Simulation summary

With r²SCAN, we obtain for tetragonal Zn3Ni4Fe (P4/mmm) a formation energy from the elements of -0.20 eV per atom.
With r²SCAN, we obtain for tetragonal Sn2Ga2In (P4/mbm) a Drude plasma frequency of 7.61 eV, an rms band velocity at the Fermi level of 10.4 ×10⁵ m/s, a ρλ of 9.49 ×10⁻¹⁶ Ω m², a minimum plasma frequency of 6.67 eV, an ω_p,max of 9.20 eV and a ρλ product along the best axis of 7.06 ×10⁻¹⁶ Ω m².
With r2SCAN+U, we obtain for colquiriite-type NiCaLiF6 a ΔE_hull of 23 meV per atom and a crystallographic density D_x of 3.36 g/cm^3.
Calculations on rhombohedral Mo3VZr2 (R-3m) with r²SCAN yield a compression modulus of 186 GPa.
Calculations on tetragonal SnGa3Ag4Ca2 (P-4m2) with r²SCAN yield a bulk resistivity times mean free path along the axis where the product is largest of 41.0 ×10⁻¹⁶ Ω m².
With PBEsol+DMFT, we obtain for the (100) face of tetragonal MnMgSi (P4/nmm) (3.8 Å slab) a largest long-lived d-shell local moment in the paramagnetic state of 2.982 Bohr magnetons and a largest instantaneous d-electron local moment of 3.240 Bohr magnetons.
With HSE, we obtain for S on F's site in tetragonal LaOF (P4/nmm) a (2+/+) defect level above the top of the valence band of 1.03 eV, a (2+/+) defect level below the bottom of the conduction band of 5.33 eV, a (+/-) defect level above the top of the valence band of 2.05 eV and a (+/-) defect level below the bottom of the conduction band of 4.31 eV.
With r2SCAN with HSE06 band edges, we obtain for the Se vacancy (V_Se) in orthorhombic Cu2BaSe2 (Pnma) (growth environment most conducive to this defect, lattice site 4c (0.34, 0.25, 0.46)) a defect formation energy at mid-gap of 2.62 eV.
Calculations on beta-SnTe with PET-OMAD-S (machine-learned potential) yield a polycrystalline shear modulus in the Voigt-Reuss-Hill approximation of 21.67 GPa, a modulus of elasticity (Hill average) of 55.76 GPa, a C11 of 123.2 GPa, a C12 of 3.70 GPa, a C44 of 9.21 GPa and a largest normal-mode wavenumber at the simulation cell's Brillouin-zone center of 77.02 cm-1. Experimentally, it has a shear modulus of 19.7 GPa (ultrasonic pulse echo), a Young's modulus of 51.2 GPa (ultrasonic pulse echo), a C11 of 112.5 GPa (298 K), a C12 of 2.1 GPa (cubic, 293 K) and a C44 of 11.72 GPa (298 K).
With r2SCAN+rVV10, we obtain for P-4m2 AlInP2(100) [zincblende (110)] on I4/mmm La2O2Te(101) a work of separation of 0.59 J/m², a shortest interfacial contact distance of 2.16 Å and an interfacial dipole shift of 2.23 eV.
Calculations on triclinic Te2O2I7F (P1) with rVV10 yield a lowest optical-branch frequency at the BZ center (negative for an imaginary mode) of 12.35 cm-1.
With r2SCAN with HSE06 band edges, we obtain for a Bi interstitial (Bi_i) in monoclinic BiLaO4 (C2/c) (remark: further charges may be stable) a (3+/+) defect level above the top of the valence band of 1.90 eV.
With GGA-PBEsol, we obtain for hcp Rh (8 GPa) a mean atomic volume of 13.2 Å³/atom. When Rh (Fm-3m) at ambient pressure is measured, the volume is 13.75 Å³/atom (diffraction).
Calculations on monoclinic HgCs2IBr3 (P21/m) with r2SCAN+rVV10 yield a m*_h,b of 1.2 m_0, an effective mass of holes normal to the (100) plane of 5.3 m_0 and a hole effective mass along the c axis of 6.1 m_0.
Calculations on body-centered cubic K with r²SCAN yield a phonon cutoff frequency of 79 cm-1, a DOS-weighted average phonon frequency ω_av of 51 cm-1, a Debye temperature Θ_D based on the mean phonon frequency ⟨ω⟩ of 99 K, a largest phonon band gap of 0 cm-1, a vibrational zero-point energy of 9.6 meV per atom and a constant-volume specific heat (Cv, 298 K) of 0.634 J/g·K. Experiment gives it a Debye temperature of 91 K (low-temperature value).
With r²SCAN, we obtain for BaCu2P2S6 (P-1) a C24 of -3.9 GPa, a C25 of -4.4 GPa, a C26 of 4.5 GPa, a C34 of -6.9 GPa, a C35 of 1.5 GPa and a C36 of -5.3 GPa.